First-principles data

Experiment gives MoP (P-6m2) a highest zone-centre phonon of 409 cm⁻¹ (single crystal, Raman at room temperature). Within DFT-PBEsol, WC-type MoP (remark: without LO-TO splitting) is found to have a maximum zone-center phonon frequency (no LO-TO splitting) of 411 1/cm.
monoclinic BaC2S2O6F6 (C2/c, #15) was studied in r2SCAN+rVV10, where its interlayer sliding barrier equals 3.43 meV/Å^2 and its interlayer slip barrier (harder-to-shear interface if there are two) equals 3.43 meV/Å^2.
Within PBEsol+DMFT, the (110) surface of RuCoCu2 (P4/mmm) (5.3 Å film) is found to have a largest lasting magnetic moment of any d shell in the paramagnetic regime of 1.726 μ_B and a highest instantaneous on-site magnetic moment of the d electrons of 1.889 μ_B.
cubic Sc2CoCu (Fm-3m, #225) was studied in DFT-r2SCAN, where its E_form equals -0.3 eV atom⁻¹.
Within DFT-r2SCAN, monoclinic Sr5Ir2Ga5 (C2/m, #12) is found to have a real part of the relative permittivity at 633 nm of -4.9 and an imaginary permittivity ε″ at 633 nm of 10.
monoclinic RbSrPu2I8 (P2/m, #10) was studied in r2SCAN+U, where its electric field gradient Vzz at Rb equals 1.11 ×10²¹ V/m², its quadrupole asymmetry parameter for rubidium equals 0.03, its magnitude of CQ(Rb) equals 3.58 MHz, its highest NQR transition frequency for Rb equals 1.79 MHz, its electric field gradient Vzz at Sr equals 3.66 ×10²¹ V/m² and its quadrupole asymmetry parameter for strontium equals 0.71.
Ti2InN(0001) with a TaIr3(111) overlayer was studied in r2SCAN+rVV10, where its work of separation (WoS) equals 5.74 J m⁻², its minimum atom–atom distance between film and substrate equals 2.46 Å and its junction contact potential equals 0.66 eV.
TiAs2O7 (C2/c) was studied in DFT-r2SCAN, where its phonon free energy at 50 K equals 79 meV per atom, its phonon free energy at 100 K equals 77 meV per atom, its phonon free energy at 200 K equals 69 meV per atom, its phonon free energy at 298 K equals 54 meV per atom, its phonon free energy at 600 K equals -25 meV per atom and its phonon free energy at 1000 K equals -183 meV per atom.
orthorhombic Ce2Ru2Pb (Cmmm, #65) was studied in DFT-r2SCAN, where its imaginary part of the dielectric constant due to interband transitions at 0.5 eV equals 53, its imaginary part of the dielectric constant due to interband transitions at 0.75 eV equals 34, its imaginary part of the dielectric constant due to interband transitions at 1 eV equals 32, its imaginary part of the dielectric constant due to interband transitions at 1.25 eV equals 35, its imaginary part of the dielectric constant due to interband transitions at 1.5 eV equals 38 and its imaginary part of the dielectric constant due to interband transitions at 2 eV equals 32.
monoclinic Hf4SnS10 (C2/m, #12) was studied in PET-OMAD-S+D3(BJ) (machine-learned potential), where its shear modulus (VRH average) equals 30.44 GPa, its isotropic Young's modulus in the Voigt–Reuss–Hill (VRH) scheme equals 75.10 GPa and its Poisson's ratio (Voigt–Reuss–Hill average) equals 0.234.
P-type carriers in monoclinic Y4C7 (P21/c, #14) was studied in HSE06+SOC, where its maximum power factor divided by relaxation time at 300 K equals 4.8 ×10¹⁰ W/(m K² s), its maximum power factor divided by relaxation time at 600 K equals 14 ×10¹⁰ W/(m K² s) and its maximum power factor divided by relaxation time at 900 K equals 27 ×10¹⁰ W/(m K² s).
Within DFT-r2SCAN, Ta2Cr4Si5 (Ibam) is found to have a DOS at the Fermi level of 0.52 per eV per atom.
Within r2SCAN+D3(BJ), a sheet of Al2Si2P3Br3 (P31m) (4 layers) is found to have a cleavage energy Ecl of 0.2 J m⁻².
rhombohedral Na3PtPu3S8 (R-3m, #166) was studied in DFT-r2SCAN, where its spacing between the uppermost valence band and the next one of like spin equals 0.00 eV and its depth of the opposite-spin valence-band top below the VBM equals 1.47 eV.
Within DFT-r2SCAN, monoclinic Ag3SnSb (P21/m, #11) is found to have a bare intraband plasma frequency ħω_p of 5.62 eV, a minimum unscreened plasma energy over polarizations of 5.12 eV, a lowest plasmon energy of 10.94 eV, a LSPR quality factor −ε′/ε″ (λ = 633 nm) of 0.90, an absorptance averaged over the solar spectrum in the opaque limit of 26 % and a light transmittance τv of a 10 nm layer of 23 %.
Within DFT-HSE06, ZnCo3Fe8O16 (P-4m2) is found to have a maximum absolute local magnetic moment on Fe (atomic-sphere integration) of 4.05 μ_B, a maximum absolute local magnetic moment on Co (atomic-sphere integration) of 2.46 μ_B and a maximum absolute local magnetic moment on O (atomic-sphere integration) of 0.30 μ_B.